Calculated properties

LaAuSe2 (space group C2/m) (-3% biaxial strain in the (001) plane, other dimensions held) was studied in PBEsol, where its theoretical lowest direct bandgap equals 1.142 eV.
Within r2SCAN, FO4STl3 (space group No. 215) is found to have a theoretical lowest direct bandgap of 3.505 eV.
PbBiO2I (lead bismuth oxyiodide) (space group No. 107) was studied in HSE06, where its theoretical lowest direct bandgap equals 3.100 eV and its median ħω of optical transitions equals 6.274 eV.
Within HSE06+D3(BJ), S3Se3SnTiZr (space group No. 146) is found to have a theoretical lowest direct bandgap of 1.322 eV.
ordered Cd0.4Hg0.6S0.8Se0.2 (space group No. 44) was studied in HSE06, where its theoretical lowest direct bandgap equals 0.886 eV.
Within r2SCAN+D3(BJ), C6H3F3 (space group No. 15) (at 1 GPa) is found to have a theoretical lowest direct bandgap of 4.712 eV.
Within HSE12s, O6PbRu2 (space group No. 162) (on the lattice of PbMn2O6) (remark: doubtful) is found to have a theoretical lowest direct bandgap of 0.546 eV.
Within M06-SX, SiP (silicon phosphide) (space group No. 160) (+3% uniaxial strain along [1-100]) is found to have a theoretical lowest direct bandgap of 2.265 eV. As measured, unstrained SiP (Cmc21) has a band gap of 1.71 eV.
CaIn2O4 (space group Cmcm) was studied in TASK, where its theoretical lowest direct bandgap equals 3.322 eV. In experiments on CaIn2O4 (orthorhombic, Pnma), the band gap is 3.88 eV (powder, diffuse reflectance).
Within LDA, a nanosheet of ordered SnSe0.75Te0.25 is found to have a theoretical lowest direct bandgap of 0.583 eV.
CdB2PbO6 (space group R-3) was studied in HSE06, where its theoretical lowest direct bandgap equals 3.402 eV.
Within HSE06, Ge2Hf2NiPt (space group No. 160) (on the lattice of Ti2PtNiGe2) is found to have a theoretical lowest direct bandgap of 1.848 eV and a directional harmonic mean hole mass ⟨1/mh*⟩⁻¹ of 0.509 m_0.